RbGeP (Cm) | hybrid DFT (HSE06) | calculated smallest direct gap 2.70 eV | calculated E_g (with SOC) 2.64 eV
KNaEuTaO5 (P4/nmm) | DFT (r2SCAN) | calculated smallest direct gap 0.89 eV | calculated E_g (with SOC) 0.78 eV
K3Ac3US8 (R-3m) | hybrid DFT (HSE06) | calculated smallest direct gap 2.91 eV
Ag2GeS3 (Imm2) | hybrid DFT (HSE06) | calculated smallest direct gap 0.88 eV | calculated E_g (with SOC) 0.79 eV | calculated direct band gap with SOC 0.87 eV; vs measured: Ag2GeS3 (Cmc21): smallest direct gap 2.13 eV (powder, UV-vis diffuse reflectance), band gap 2.04 eV (powder, UV-vis diffuse reflectance)
Ba2TiOF6 (Cc) | hybrid DFT (HSE06) | calculated smallest direct gap 5.86 eV | calculated E_g (with SOC) 5.85 eV
C4H4N6 (Fdd2) | hybrid DFT (HSE06) | calculated smallest direct gap 5.63 eV | calculated E_g (with SOC) 5.63 eV
thallium silver tin telluride Tl2Ag2SnTe4 (Fmm2) | hybrid DFT (HSE06) | calculated smallest direct gap 1.10 eV | calculated E_g (with SOC) 0.76 eV | calculated direct band gap with SOC 0.86 eV
NaLiGe2F6 (C2/c) | hybrid DFT (HSE06) | calculated smallest direct gap 5.11 eV | calculated E_g (with SOC) 5.06 eV
barium strontium telluride BaSr2Te3 (P-3m1) | hybrid DFT (HSE06) | calculated smallest direct gap 3.01 eV | calculated E_g (with SOC) 2.04 eV | calculated direct band gap with SOC 2.74 eV
LiPb2SbTe4 (P2/m) | hybrid DFT (HSE06) | calculated smallest direct gap 0.29 eV | calculated E_g (with SOC) 0.00 eV
iron gallium silicide Fe3Ga2Si3 (P-1) | hybrid DFT (HSE06) | calculated smallest direct gap 0.52 eV
sodium yttrium palladium oxide Na3Y3PdO8 (R-3m) | hybrid DFT (HSE06) | calculated smallest direct gap 3.22 eV | calculated E_g (with SOC) 3.20 eV
manganese(II) arsenate (P21/c) | r2SCAN+U | calculated smallest direct gap 2.39 eV
Mg2Zn3SeS4 (I-4m2) | GW (G0W0@r2SCAN) | calculated smallest direct gap 4.03 eV | quasiparticle residue at the top of the valence band 0.78 | quasiparticle residue at the bottom of the conduction band 0.82 | calculated E_g (with SOC) 4.00 eV | calculated direct band gap with SOC 4.00 eV
CdPuO2(TeO3)2 (C2/m) | hybrid DFT (HSE06) | calculated smallest direct gap 2.96 eV
W2TeSe3 (P-6m2) | hybrid DFT (HSE06) | calculated smallest direct gap 1.18 eV | calculated E_g (with SOC) 0.88 eV | calculated direct band gap with SOC 0.88 eV
copper nickel tungsten sulfide Cu2NiWS5 (C2) | r2SCAN+rVV10 | calculated smallest direct gap 0.37 eV
La3SbPN (P21/m) | hybrid DFT (HSE06) | calculated smallest direct gap 0.15 eV | calculated E_g (with SOC) 0.07 eV | calculated direct band gap with SOC 0.10 eV
lithium tantalum oxide Li7TaO6 (P1) | hybrid DFT (HSE06) | calculated smallest direct gap 6.36 eV | calculated E_g (with SOC) 6.14 eV
indium niobium chloride In2Nb3Cl9 (C2/m) | hybrid DFT (HSE06) | calculated smallest direct gap 1.48 eV | calculated E_g (with SOC) 1.39 eV
Ca2GeSe3 (Immm) | hybrid DFT (HSE06) | calculated smallest direct gap 1.99 eV | calculated E_g (with SOC) 1.89 eV
NaCl-type silver iodide | hybrid DFT (HSE06) | calculated smallest direct gap 3.38 eV | calculated E_g (with SOC) 1.57 eV | volumetric mass density 6.68 g/cm³ | decomposition energy (negative if stable) 90 meV atom⁻¹; vs measured: AgI (P63mc): band gap 2.8 eV; AgI (phase not stated): density 5.68 g/cm³ (298 K); AgI (wurtzite, P63mc): band gap 2.8 eV (300 K)
CaPtTe2Cl2 (P-3m1) | hybrid DFT (HSE06) | calculated smallest direct gap 1.45 eV
CsNiAcF6 (Imma) | r2SCAN+U | calculated smallest direct gap 5.23 eV | calculated E_g (with SOC) 5.18 eV
K2AgTaTe4 (Fddd) | hybrid DFT (HSE06) | calculated smallest direct gap 2.02 eV
AlB2P3 (Imm2) | hybrid DFT (HSE06) | calculated smallest direct gap 1.53 eV
praseodymium tantalum oxide Pr3TaO7 (Cmcm) | DFT (r2SCAN) (remark: 4f levels left out) | calculated smallest direct gap 3.94 eV | calculated E_g (with SOC) 3.89 eV | calculated direct band gap with SOC 3.89 eV
sodium iodate (P63) | hybrid DFT (HSE06) | calculated smallest direct gap 5.63 eV | calculated E_g (with SOC) 5.41 eV | calculated direct band gap with SOC 5.46 eV
potassium triniobate (Cmcm), at the r2SCAN geometry | DD-RSH-CAM with spin-orbit coupling | calculated smallest direct gap 5.83 eV
K5Ge2Se5 (P-1) | hybrid DFT (HSE06) | calculated smallest direct gap 2.07 eV | calculated E_g (with SOC) 2.04 eV
manganese niobium oxide MnNb3O8 (Cm) | r2SCAN+U | calculated smallest direct gap 0.16 eV
Ag8GeTe6 (P1) | hybrid DFT (HSE06) | calculated smallest direct gap 0.40 eV | calculated E_g (with SOC) 0.24 eV | calculated direct band gap with SOC 0.24 eV; vs measured: Ag8GeTe6 (F-43m): optical gap 0.47 eV (295 K, absorption edge), optical gap 0.43 eV (293 K, absorption edge)